We ran SG4 on NiAlSb (F-43m) and found that its volume per atom is 17.1 Å3/atom.
When hexagonal InFeO3 (P63/mmc) (at 3 GPa) is calculated with SevenNet-l3i5 (machine-learned potential) (remark: not the ground state), the volume per atom is 12.0 Å3/atom. In experiments on InFeO3 (P63/mmc) at ambient pressure, the volume is 11.67 Å³/atom (296 K, diffraction).